Computed values

r²SCAN with the coupling to phonons run on β-MoB2 (R-3m) finished: electronic specific heat coefficient γ calculated with r2SCAN = 3.00 mJ/(mol K²) [experiment: MoB2 (phase not stated): Sommerfeld coefficient 3.39 mJ/(mol K²)]
PBEsol, quasi-harmonic to first order, at constant pressure, with the electrons' part, if any run on Ag₂PdY₂ (I4/mmm, no. 139) finished: isobaric heat capacity C_p at room temperature (PBEsol) = 126.5 J/(mol K)
PBEsol, harmonic, at constant volume run on BeRh₂H₂ (P4/mmm, no. 123) finished: vibrational heat capacity at 298 K from PBEsol harmonic phonon calculations = 77.0 J/(mol K)
DFT-PBEsol run on ZB gallium(III) arsenide (GaAs) finished: coefficient of linear expansion at room temperature averaged over the three principal axes = 6.057 ppm/K, Grüneisen parameter at room temperature = 0.743, C_p at room temperature = 46.68 J/(mol K), entropy (298.15 K) = 66.20 J/(mol K) [experiment: linear thermal expansion coefficient 5.9 10⁻⁶/K (cubic), Grüneisen parameter 0.75 (high-temperature value, thermal expansion), heat capacity 50.6 J/(mol K) (zincblende, 300 K), standard entropy 64.2 J/(mol K) (298.15 K, evaluated compilation)]
PET-OMAD-S (machine-learned potential) run on ordered Mg₀.₂₅Zn₀.₇₅S (P4̄3m, no. 215) finished: coefficient of linear expansion at room temperature averaged over the three principal axes = 5.896 ppm/K, Grüneisen parameter at room temperature = 0.671, C_p at room temperature = 44.90 J/(mol K), entropy (298.15 K) = 57.54 J/(mol K)
a learned potential, harmonic, at constant volume, on a structure that the potential relaxed and DFT didn't run on SnGeRu₂Se₂ (Pm, no. 6), element: Sn finished: MLIP harmonic C_V(298 K) = 138.6 J/(mol K)
PBEsol, quasi-harmonic to first order, at constant pressure, with the electrons' part, if any run on CuDy₂P₂ (P6₃/mmc, no. 194) finished: isobaric heat capacity C_p at room temperature (PBEsol) = 117.0 J/(mol K)
PET-OMAD-S (machine-learned potential) run on AlB2-type scandium diboride (ScB2) finished: lowest optical phonon frequency at Γ (imaginary shown as negative) = 414.0 cm^-1, coefficient of linear expansion at room temperature averaged over the three principal axes = 5.589 ppm/K, CTE perpendicular to c at room temperature = 1.683 ppm/K, linear thermal expansion coefficient parallel to the c axis at room temperature = 13.40 ppm/K, Grüneisen parameter at room temperature = 1.063, C_p at room temperature = 49.50 J/(mol K) [experiment: linear thermal expansion coefficient 7.1 10⁻⁶/K (293 to 873 K, average over directions), linear thermal expansion coefficient 7.6 10⁻⁶/K (AlB2 type, along c, 293 to 873 K, X-ray diffraction)]
PBEsol, harmonic, at constant volume run on La₃SbSe₂ (P6₃/mmc, no. 194) finished: vibrational heat capacity at 298 K from PBEsol harmonic phonon calculations = 145.2 J/(mol K)
DFT-PBEsol run on Ni3Si (Pm-3m) finished: lowest optical phonon frequency at Γ (imaginary shown as negative) = 208.9 cm^-1, coefficient of linear expansion at room temperature averaged over the three principal axes = 10.70 ppm/K, Grüneisen parameter at room temperature = 2.112, C_p at room temperature = 92.44 J/(mol K), entropy (298.15 K) = 100.76 J/(mol K) [experiment: linear thermal expansion coefficient 9 10⁻⁶/K (293 to 643 K)]
a learned potential, harmonic, on a structure that the potential relaxed and DFT didn't run on lithium fluoroborate (LiBF4) (C222₁, no. 20) finished: MLIP ratio of the top to the bottom of the first phonon gap (1 if gapless) = 1.1, E_ZP (ML potential) = 85.9 meV atom⁻¹, vibrational entropy at 298 K from a machine-learning potential = 132.6 J/(mol K)
DFT-PBEsol run on GaPdLi₂ (F4̄3m, no. 216) finished: lowest optical phonon frequency at Γ (imaginary shown as negative) = 159.3 cm^-1, coefficient of linear expansion at room temperature averaged over the three principal axes = 18.20 ppm/K, Grüneisen parameter at room temperature = 1.555, C_p at room temperature = 90.68 J/(mol K), entropy (298.15 K) = 111.96 J/(mol K)